- LaPd3 (Pm-3m, 4 atoms per cell, 295 K): unit cell volume (measured) 75.47 Å³
- Na2CaP2O7 (P-1, 24 atoms per cell, 293 K, diffraction): unit cell volume (measured) 308.3 Å³
- BaSnO3 (cubic, Pm-3m, Z = 1): unit cell volume (measured) 69.73 Å³
- TlMnF3 (cubic perovskite, Pm-3m, Z = 1, single crystal, 298 K): unit cell volume (measured) 76.8 Å³
- YbSbPd (Pnma, 12 atoms per cell, diffraction): unit cell volume (measured) 261.2 Å³
- VH2 (γ, fcc dihydride, Fm-3m, 12 atoms per cell): unit cell volume (measured) 76.23 Å³
- Zr4Ir2N (eta (filled Ti2Ni type), Fd-3m, Z = 16): unit cell volume (measured) 1884 Å³
- Ga2NiS4 (FeGa2S4 type, P-3m1, 7 atoms per cell): unit cell volume (measured) 136.5 Å³
- CaIr2 (Fd-3m, 24 atoms per cell, powder): unit cell volume (measured) 429.5 Å³
- EuPSe3 (P21/c, 20 atoms per cell, diffraction): unit cell volume (measured) 530 Å³
- CrNiSi (Pnma, 12 atoms per cell, powder, Guinier X-ray diffraction): unit cell volume (measured) 141 Å³
- FeCO3 (siderite, R-3c, hexagonal axes, Z = 6, single crystal, X-ray diffraction): unit cell volume (measured) 293.2 Å³
- FeSe (β, PbO structure, P4/nmm, Z = 2, slight Fe excess): unit cell volume (measured) 77.87 Å³
- Fe2P (Fe2P type, P-62m, 9 atoms per cell): unit cell volume (measured) 103 Å³
- Li2ZnGeSe4 (Pc, 16 atoms per cell, 296 K, diffraction): unit cell volume (measured) 370.4 Å³
- La3Ni2O7 (Cmcm, Z = 4, 295 K, powder X-ray Rietveld refinement): unit cell volume (measured) 603.8 Å³